First-principles data

* Zr₃Co (Cmcm, #63), sheared by +2.25% between the [010] and [001] axes: PBEsol lowest optical-branch frequency at the BZ center (negative for an imaginary mode) 81.43 cm⁻¹
* TaPt₅ (C2/m, #12): HSE06 lowest optical-branch frequency at the BZ center (negative for an imaginary mode) 101.5 cm⁻¹
* Mg₂CdN₂ (C2/m, #12): PBEsol lowest optical-branch frequency at the BZ center (negative for an imaginary mode) 66.28 cm⁻¹
* Sn₂GeSi (C2, #5), uniaxial [100] strain of +1.2%: PBEsol lowest optical-branch frequency at the BZ center (negative for an imaginary mode) 50.67 cm⁻¹
* Pb₃GeSe₄ (R3̄m, #166): PET-MAD-S 1.6 (machine-learned potential) lowest optical-branch frequency at the BZ center (negative for an imaginary mode) -57.41 cm⁻¹
* α-PbO2-type germania (Pbcn, #60), +1.5% (001) biaxial strain, out-of-plane dimension fixed: PBEsol lowest optical-branch frequency at the BZ center (negative for an imaginary mode) 180.0 cm⁻¹, average ε_∞ 4.777, long-wavelength index of refraction (isotropic average) 2.186 [experiment: unstrained GeO2 (P42/mnm): electronic permittivity = 4.1 (in the basal plane); unstrained GeO2 (amorphous): refractive index = 1.6]
* ScZr₂ZnN (P4/mmm, #123): PET-OMat-S (machine-learned potential) lowest optical-branch frequency at the BZ center (negative for an imaginary mode) 128.8 cm⁻¹
* Al2AsSb (P-4m2), -1.2% biaxial strain in the (001) plane: PET-OMAD-S (machine-learned potential) lowest optical-branch frequency at the BZ center (negative for an imaginary mode) 76.95 cm⁻¹, orientation-averaged phonon thermal conductivity at 300 K 36.32 W m-1 K-1, lattice thermal conductivity perpendicular to the c axis at 300 K 37.23 W m-1 K-1, lattice thermal conductivity in the c direction at 300 K 34.49 W m-1 K-1, isotopically pure lattice thermal conductivity κ_pure at 300 K, averaged over x, y and z 36.88 W m-1 K-1
* nitrogen (N) (P6₃/mmc, #194), ε = +4.5% along [112̄0], all other strain components zero: LDA lowest optical-branch frequency at the BZ center (negative for an imaginary mode) -66.75 cm⁻¹
* AlIr2Sn2 (P-3m1): PBEsol lowest optical-branch frequency at the BZ center (negative for an imaginary mode) 87.39 cm⁻¹, e-ph resistivity at 300 K (I ∥ ab) 11.03 micro-ohm cm, ρ_c (phonon-limited, 300 K) 26.25 micro-ohm cm, electron-phonon coupling constant λ 0.245, electron MFP at 300 K 15.59 nm
* Ru₂Cu₂Co (Immm, #71): r2SCAN lowest optical-branch frequency at the BZ center (negative for an imaginary mode) 99.94 cm⁻¹
* Li3VSe2Te2 (Cmm2): PBEsol lowest optical-branch frequency at the BZ center (negative for an imaginary mode) 23.00 cm⁻¹
* Si2Ge3C (Imm2): PBEsol lowest optical-branch frequency at the BZ center (negative for an imaginary mode) 88.74 cm⁻¹
* TaPd₅Zn₄ (P4/mmm, #123): PET-MAD-S 1.6 (machine-learned potential) lowest optical-branch frequency at the BZ center (negative for an imaginary mode) 49.42 cm⁻¹
* Pb₄SnSTe₄ (R3̄m, #166), (101̄0) in-plane biaxial strain of +1%: PET-OMAD-S (machine-learned potential) lowest optical-branch frequency at the BZ center (negative for an imaginary mode) 26.31 cm⁻¹
* titanium sesquisulfide (Ti₂S₃) (R3̄m, #166): rVV10 (remark: doubtful: it relaxed to a cell whose proportions differ from the given one's by over 8%) lowest optical-branch frequency at the BZ center (negative for an imaginary mode) 98.39 cm⁻¹
* Li₃Cu (Fm3̄m, #225): PBEsol lowest optical-branch frequency at the BZ center (negative for an imaginary mode) 175.5 cm⁻¹
* TiRuFeGe (F-43m), +3% uniaxial strain along [001]: WC lowest optical-branch frequency at the BZ center (negative for an imaginary mode) 208.1 cm⁻¹
* Hf3Si2 (P4/mbm), -3% biaxial strain in the (110) plane, other dimensions held: PBEsol lowest optical-branch frequency at the BZ center (negative for an imaginary mode) 104.2 cm⁻¹
* indium(III) sulfide (In₂S₃) (I4₁md, #109): PBEsol lowest optical-branch frequency at the BZ center (negative for an imaginary mode) 37.75 cm⁻¹
* Hf₂MoPt (Fm3̄m, #225): HSE06 lowest optical-branch frequency at the BZ center (negative for an imaginary mode) 132.1 cm⁻¹
* MgScCu2 (P4/mmm): PBEsol lowest optical-branch frequency at the BZ center (negative for an imaginary mode) 112.9 cm⁻¹, e-ph resistivity at 300 K (I ∥ ab) 13.04 micro-ohm cm, ρ_c (phonon-limited, 300 K) 10.78 micro-ohm cm, electron-phonon coupling constant λ 0.357, electron MFP at 300 K 8.021 nm
* wurtzite-derived zinc antimony nitride (Cmc2₁, #36): r2SCAN lowest optical-branch frequency at the BZ center (negative for an imaginary mode) 104.3 cm⁻¹
* SbAsO4 (I41/a): PBEsol lowest optical-branch frequency at the BZ center (negative for an imaginary mode) -51.05 cm⁻¹, average ε_∞ 6.305, long-wavelength index of refraction (isotropic average) 2.511, double refraction (n_e − n_o) -0.048
* Zr₄Cd (C2/m, #12): PET-OMat-S (machine-learned potential) lowest optical-branch frequency at the BZ center (negative for an imaginary mode) 84.82 cm⁻¹
* RbSr₃ZnPAs₂ (Pmm2, #25): PBEsol lowest optical-branch frequency at the BZ center (negative for an imaginary mode) -41.64 cm⁻¹
* V₃Cr₂W₇ (Immm, #71), +3.6% (100) biaxial strain, out-of-plane dimension fixed: PET-OMAD-S (machine-learned potential) lowest optical-branch frequency at the BZ center (negative for an imaginary mode) 103.4 cm⁻¹
* CuCdAlS₃ (Cm, #8), (001) in-plane biaxial strain of -2%: r2SCAN lowest optical-branch frequency at the BZ center (negative for an imaginary mode) 56.99 cm⁻¹
* Cu₂HgGeTe₂SSe (Cm, #8), uniaxial [001] strain of -2.4%: r2SCAN lowest optical-branch frequency at the BZ center (negative for an imaginary mode) 24.87 cm⁻¹
* Cd₂ScPd₂ (C2/m, #12): r2SCAN lowest optical-branch frequency at the BZ center (negative for an imaginary mode) 73.16 cm⁻¹
* Sn₄Si₃C (P3m1, #156), +2.25% (0001) biaxial strain, out-of-plane dimension fixed: r2SCAN lowest optical-branch frequency at the BZ center (negative for an imaginary mode) 47.93 cm⁻¹
* Mn2FeSi (F-43m): HISS (remark: not the ground state; doubtful: the cell isn't fully relaxed) lowest optical-branch frequency at the BZ center (negative for an imaginary mode) -446.3 cm⁻¹